## ordered In0.25Ga0.75As [Pmm2]
GFN1-xTB (tight binding) results
remark: without LO-TO splitting
highest-frequency Γ mode without LO–TO splitting: 246 1/cm

## ordered NaMgAs0.5P0.5 [P4mm]
r2SCAN results
remark: without LO-TO splitting
highest-frequency Γ mode without LO–TO splitting: 344 1/cm

## LiAl(CN2)2 [Pbcn]
B3LYP results
remark: without LO-TO splitting
highest-frequency Γ mode without LO–TO splitting: 2318 1/cm

## Hg2Mg4SeTe5 [P3m1], +1.6% uniaxial strain along [11-20]
PBEsol results
remark: without LO-TO splitting
highest-frequency Γ mode without LO–TO splitting: 292 1/cm

## Co2Al2Ge [P-3m1]
PBEsol results
remark: without LO-TO splitting
highest-frequency Γ mode without LO–TO splitting: 383 1/cm

## TaGaBa2O6 [Fm-3m]
r2SCAN results
remark: without LO-TO splitting
highest-frequency Γ mode without LO–TO splitting: 789 1/cm

## Ni2CuAl3 [Cmmm]
PBEsol results
remark: without LO-TO splitting
highest-frequency Γ mode without LO–TO splitting: 344 1/cm

## ordered SrCuP0.5As0.5 [P-6m2]
PBEsol results
remark: without LO-TO splitting
highest-frequency Γ mode without LO–TO splitting: 249 1/cm

## Sr2NF [R-3m]
PBEsol results
remark: without LO-TO splitting
highest-frequency Γ mode without LO–TO splitting: 426 1/cm

## ordered Sr0.5Ca0.5La2InN [I4/mmm], +3.6% uniaxial strain along [110], other dimensions held
CHGNet 0.3.0 (machine-learned potential) results
remark: without LO-TO splitting
highest-frequency Γ mode without LO–TO splitting: 246 1/cm

## Al2GaIn3P6 [Pmm2]
r2SCAN results
remark: without LO-TO splitting
highest-frequency Γ mode without LO–TO splitting: 424 1/cm

## Ag2W2O7 [P-1]
r2SCAN results
remark: without LO-TO splitting
highest-frequency Γ mode without LO–TO splitting: 981 1/cm

## Cu3NaTe2 [R-3m]
r2SCAN results
remark: without LO-TO splitting
highest-frequency Γ mode without LO–TO splitting: 176 1/cm

## Mg4RbP2As [P4/mmm]
PBEsol+D3(BJ) results
remark: without LO-TO splitting
highest-frequency Γ mode without LO–TO splitting: 366 1/cm

## ordered In0.2Ga0.8P0.6Sb0.4 [R3m], on the lattice of InGa4As3Sb2
SevenNet-l3i5 (machine-learned potential) results
remark: without LO-TO splitting
highest-frequency Γ mode without LO–TO splitting: 323 1/cm

## Ca4SmO10B3 [Cm]
r2SCAN results
remark: without LO-TO splitting
highest-frequency Γ mode without LO–TO splitting: 1350 1/cm

## Ca2SiO4 [C2/c]
r2SCAN results
remark: without LO-TO splitting
highest-frequency Γ mode without LO–TO splitting: 958 1/cm

## AlCuNiTi [F-43m], at 8 GPa
SevenNet-l3i5 (machine-learned potential) results
remark: without LO-TO splitting
highest-frequency Γ mode without LO–TO splitting: 308 1/cm

## TeSe3O [P1]
MACE-MPA-0 (machine-learned potential) results
remark: without LO-TO splitting
highest-frequency Γ mode without LO–TO splitting: 524 1/cm

## PbGe2Si3N8 [R-3m]
r2SCAN results
remark: without LO-TO splitting
highest-frequency Γ mode without LO–TO splitting: 859 1/cm

## InPdSb [Fmmm]
r2SCAN results
remark: without LO-TO splitting
highest-frequency Γ mode without LO–TO splitting: 163 1/cm

## InLiCs2F6 [P-3m1], +1.5% shear strain between [11-20] and [0001]
PBEsol results
remark: without LO-TO splitting
highest-frequency Γ mode without LO–TO splitting: 504 1/cm

## Co2WTa3 [Fmm2]
r2SCAN results
remark: without LO-TO splitting
highest-frequency Γ mode without LO–TO splitting: 353 1/cm

## In2FeS4 [I-42m]
r2SCAN+rVV10 results
remark: without LO-TO splitting
highest-frequency Γ mode without LO–TO splitting: 342 1/cm
measured: In2FeS4 (alloy, Fd-3m): highest zone-centre phonon = 370 cm⁻¹ (Raman scattering)

## A15 Cr3Ge, -3% biaxial strain in the (111) plane
CHGNet 0.3.0 (machine-learned potential) results
remark: without LO-TO splitting
highest-frequency Γ mode without LO–TO splitting: 205 1/cm

## MnInNO [Pmc21], on the lattice of MgInNO
MACE-MPA-0 (machine-learned potential) results
remark: without LO-TO splitting
highest-frequency Γ mode without LO–TO splitting: 516 1/cm

## ordered Ba0.75Sr0.25HfO3 [Amm2]
r2SCAN results
remark: without LO-TO splitting
highest-frequency Γ mode without LO–TO splitting: 820 1/cm

## PdSeO3 [Pnma]
r2SCAN results
remark: without LO-TO splitting
highest-frequency Γ mode without LO–TO splitting: 829 1/cm

## Sc6InGaN8 [R3m]
PBEsol results
remark: without LO-TO splitting
highest-frequency Γ mode without LO–TO splitting: 647 1/cm

## K2NiF4-type MgRb2F4, +2% uniaxial strain along [100]
r2SCAN results
remark: without LO-TO splitting
highest-frequency Γ mode without LO–TO splitting: 437 1/cm

## InAcSe2 [R-3m]
PBEsol results
remark: without LO-TO splitting
highest-frequency Γ mode without LO–TO splitting: 136 1/cm

## zinc-blende CdTe [F-43m]
LDA results
remark: without LO-TO splitting
highest-frequency Γ mode without LO–TO splitting: 150 1/cm
measured: highest zone-centre phonon = 141 cm⁻¹ (Raman scattering)